Calculated properties

PET-OMAD-S (machine-learned potential) run on scandium nickel silicide (ScNi2Si2) (I4/mmm, tetragonal) finished: volume = 14 Å³ per atom
r²SCAN+rVV10 run on KCa(OH)3 (R3c) finished: volume = 12 Å³ per atom
r²SCAN+U run on distrontium cerate (Pbam, orthorhombic) finished: volume = 16 Å³ per atom
PET-OMAD-S (machine-learned potential) run on NaCl-type lanthanum monoselenide finished: volume = 27 Å³ per atom [experimental value: volume 27.65 Å³/atom (diffraction)]
GGA-PBEsol run on hafnium titanium carbide (Hf2TiC3) (Immm, orthorhombic) finished: volume = 11 Å³ per atom
r²SCAN run on sodium gallium hydride (P3121, trigonal) finished: volume = 13 Å³ per atom [experimental value: NaGaH4 (Cmcm): volume 13.32 Å³/atom (diffraction)]
GGA-PBEsol run on B2 ruthenium aluminide (Pm-3m, cubic) finished: volume = 13 Å³ per atom [experimental value: volume 13.39 Å³/atom (diffraction)]
r²SCAN run on Ru-Ti compound Ru2Ti3 (I4/mmm, tetragonal) finished: volume = 15 Å³ per atom